{"formula": "GdBC", "sg": "No. 187", "xc": "r2SCAN", "maximum on-site magnetic moment [μ_B]": 7.02, "volume magnetization μ0M [T]": 0.00, "magnitude of the spin polarization at the Fermi level [%]": 0.0, "energy change from FM to the most stable non-FM ordering [meV per magnetic atom]": -8}
{"formula": "MnBaNH", "sg": "No. 129", "xc": "r2SCAN", "maximum on-site magnetic moment [μ_B]": 3.49, "volume magnetization μ0M [T]": 0.00, "energy change from FM to the most stable non-FM ordering [meV per magnetic atom]": -740}
{"formula": "AuNa3N4", "sg": "No. 164", "xc": "r2SCAN", "remark": "the magnetic order is undecided", "maximum on-site magnetic moment [μ_B]": 0.05, "volume magnetization μ0M [T]": 0.07, "magnitude of the spin polarization at the Fermi level [%]": 20, "energy change from FM to the most stable non-FM ordering [meV per magnetic atom]": 0.0}
{"formula": "potassium tetrafluoromanganate(III)", "sg": "No. 148", "xc": "r2SCAN+U", "maximum on-site magnetic moment [μ_B]": 3.24, "volume magnetization μ0M [T]": 0.51, "energy change from FM to the most stable non-FM ordering [meV per magnetic atom]": 21, "lab value": "KMnF4 (P21/c): ordered moment 2.83 μB (for Mn, 1.5 K, neutron powder diffraction)"}
{"formula": "TaInN2", "sg": "No. 187", "xc": "r2SCAN", "maximum on-site magnetic moment [μ_B]": 0.11, "volume magnetization μ0M [T]": 0.05, "magnitude of the spin polarization at the Fermi level [%]": 73, "energy change from FM to the most stable non-FM ordering [meV per magnetic atom]": 8.5}
{"formula": "AgUF6", "sg": "P42/m", "xc": "PBEsol", "maximum on-site magnetic moment [μ_B]": 0.85, "volume magnetization μ0M [T]": 0.00}
{"formula": "Mn3KO6", "sg": "No. 8", "xc": "r2SCAN", "maximum on-site magnetic moment [μ_B]": 3.21, "volume magnetization μ0M [T]": 0.00, "energy change from FM to the most stable non-FM ordering [meV per magnetic atom]": -2.8}
{"formula": "manganese oxyhydroxide", "sg": "No. 9", "xc": "r2SCAN+U+rVV10", "remark": "the magnetic order is undecided", "maximum on-site magnetic moment [μ_B]": 3.41, "energy change from FM to the most stable non-FM ordering [meV per magnetic atom]": -0.4}
{"formula": "VLi2O3", "sg": "No. 12", "xc": "r2SCAN", "maximum on-site magnetic moment [μ_B]": 0.75, "volume magnetization μ0M [T]": 0.00, "energy change from FM to the most stable non-FM ordering [meV per magnetic atom]": -17}
{"formula": "RuCsP", "sg": "No. 129", "xc": "r2SCAN+rVV10", "maximum on-site magnetic moment [μ_B]": 0.01, "volume magnetization μ0M [T]": 0.01, "magnitude of the spin polarization at the Fermi level [%]": 25}
{"formula": "Fe2Mn2Rb3S6", "sg": "No. 12", "xc": "r2SCAN", "maximum on-site magnetic moment [μ_B]": 4.06, "volume magnetization μ0M [T]": 0.00, "energy change from FM to the most stable non-FM ordering [meV per magnetic atom]": -209}
{"formula": "Ga2Ni7O10", "sg": "No. 164", "xc": "r2SCAN+U", "remark": "the magnetic order is undecided", "maximum on-site magnetic moment [μ_B]": 1.68, "volume magnetization μ0M [T]": 0.12, "energy change from FM to the most stable non-FM ordering [meV per magnetic atom]": -90}
{"formula": "FeNaPO5", "sg": "No. 2", "xc": "r2SCAN+U", "maximum on-site magnetic moment [μ_B]": 3.93, "volume magnetization μ0M [T]": 0.00, "energy change from FM to the most stable non-FM ordering [meV per magnetic atom]": -140}
{"formula": "tetragonal spinel V2MnO4", "sg": "No. 141", "xc": "r2SCAN", "maximum on-site magnetic moment [μ_B]": 3.90, "volume magnetization μ0M [T]": 0.15, "lab value": "V2MnO4 (Fd-3m): ordered moment 4.2 μB (for Mn, roughly, at 5 K, by neutron diffraction, on a powder); V2MnO4 (spinel, Fd-3m): saturation moment per atom 0.293 μB"}
{"formula": "Cr3Si-type V3Ge", "xc": "r2SCAN", "remark": "the magnetic order is undecided", "maximum on-site magnetic moment [μ_B]": 0.12, "volume magnetization μ0M [T]": 0.11, "magnitude of the spin polarization at the Fermi level [%]": 33, "energy change from FM to the most stable non-FM ordering [meV per magnetic atom]": 2}
{"formula": "VNiAc2O6", "sg": "No. 12", "xc": "r2SCAN+U", "maximum on-site magnetic moment [μ_B]": 1.68, "volume magnetization μ0M [T]": 0.28, "energy change from FM to the most stable non-FM ordering [meV per magnetic atom]": 5}
{"formula": "Al3Re5Sc4", "sg": "No. 187", "xc": "r2SCAN", "remark": "the magnetic order is undecided", "maximum on-site magnetic moment [μ_B]": 0.17, "volume magnetization μ0M [T]": 0.06, "magnitude of the spin polarization at the Fermi level [%]": 6, "energy change from FM to the most stable non-FM ordering [meV per magnetic atom]": 0.0}
{"formula": "Fe2Mn5Se8", "sg": "No. 119", "xc": "r2SCAN+rVV10", "remark": "the magnetic order is undecided", "maximum on-site magnetic moment [μ_B]": 4.22, "volume magnetization μ0M [T]": 0.48, "energy change from FM to the most stable non-FM ordering [meV per magnetic atom]": -281}
{"formula": "BiPa", "sg": "No. 166", "xc": "r2SCAN", "maximum on-site magnetic moment [μ_B]": 1.33, "volume magnetization μ0M [T]": 0.00, "magnitude of the spin polarization at the Fermi level [%]": 0.0, "energy change from FM to the most stable non-FM ordering [meV per magnetic atom]": -66}
{"formula": "Ru5V2Ta3", "sg": "No. 10", "xc": "PBE", "maximum on-site magnetic moment [μ_B]": 0.84, "volume magnetization μ0M [T]": 0.00, "magnitude of the spin polarization at the Fermi level [%]": 0.0, "energy change from FM to the most stable non-FM ordering [meV per magnetic atom]": -26}
{"formula": "A15 Nb3Sn", "sg": "Pm-3n", "xc": "r2SCAN", "maximum on-site magnetic moment [μ_B]": 0.10, "volume magnetization μ0M [T]": 0.08, "magnitude of the spin polarization at the Fermi level [%]": 19, "energy change from FM to the most stable non-FM ordering [meV per magnetic atom]": 1.5}
{"formula": "Sc2YSi2", "sg": "No. 136", "xc": "r2SCAN", "remark": "the magnetic order is undecided", "maximum on-site magnetic moment [μ_B]": 0.16, "volume magnetization μ0M [T]": 0.07, "magnitude of the spin polarization at the Fermi level [%]": 13, "energy change from FM to the most stable non-FM ordering [meV per magnetic atom]": 4}
{"formula": "K4SbTe7", "sg": "P-4m2", "xc": "r2SCAN+rVV10", "maximum on-site magnetic moment [μ_B]": 0.06, "volume magnetization μ0M [T]": 0.00, "magnitude of the spin polarization at the Fermi level [%]": 2}
{"formula": "Ta5Co8Ga3", "sg": "Pm-3m", "xc": "r2SCAN", "maximum on-site magnetic moment [μ_B]": 1.32, "volume magnetization μ0M [T]": 0.54, "magnitude of the spin polarization at the Fermi level [%]": 97, "energy change from FM to the most stable non-FM ordering [meV per magnetic atom]": 38}
{"formula": "Na3FeO4", "sg": "P2/c", "xc": "r2SCAN+U", "maximum on-site magnetic moment [μ_B]": 2.69, "volume magnetization μ0M [T]": 0.00, "energy change from FM to the most stable non-FM ordering [meV per magnetic atom]": -27.4}
{"formula": "PbAgF4", "sg": "No. 140", "xc": "r2SCAN", "maximum on-site magnetic moment [μ_B]": 0.56, "volume magnetization μ0M [T]": 0.00, "energy change from FM to the most stable non-FM ordering [meV per magnetic atom]": -4}
{"formula": "CrBO3", "sg": "Pnma", "xc": "r2SCAN+U", "maximum on-site magnetic moment [μ_B]": 2.44, "volume magnetization μ0M [T]": 0.00, "energy change from FM to the most stable non-FM ordering [meV per magnetic atom]": -1.1}
{"formula": "AlMnSi", "sg": "No. 43", "xc": "r2SCAN+rVV10", "maximum on-site magnetic moment [μ_B]": 1.63, "volume magnetization μ0M [T]": 0.00, "energy change from FM to the most stable non-FM ordering [meV per magnetic atom]": -253}
{"formula": "CrCaSiO4", "sg": "No. 15", "xc": "r2SCAN", "maximum on-site magnetic moment [μ_B]": 3.00, "volume magnetization μ0M [T]": 0.00, "energy change from FM to the most stable non-FM ordering [meV per magnetic atom]": -19}
{"formula": "PtNiSr2O6", "sg": "No. 12", "xc": "r2SCAN", "maximum on-site magnetic moment [μ_B]": 1.74, "volume magnetization μ0M [T]": 0.39, "magnitude of the spin polarization at the Fermi level [%]": 99, "energy change from FM to the most stable non-FM ordering [meV per magnetic atom]": 5}
{"formula": "TcWNa2O6", "sg": "No. 11", "xc": "r2SCAN+rVV10", "maximum on-site magnetic moment [μ_B]": 1.34, "volume magnetization μ0M [T]": 0.00, "energy change from FM to the most stable non-FM ordering [meV per magnetic atom]": -270}
{"formula": "InFeMgS4", "sg": "No. 156", "xc": "r2SCAN", "maximum on-site magnetic moment [μ_B]": 3.49, "volume magnetization μ0M [T]": 0.00, "energy change from FM to the most stable non-FM ordering [meV per magnetic atom]": -297}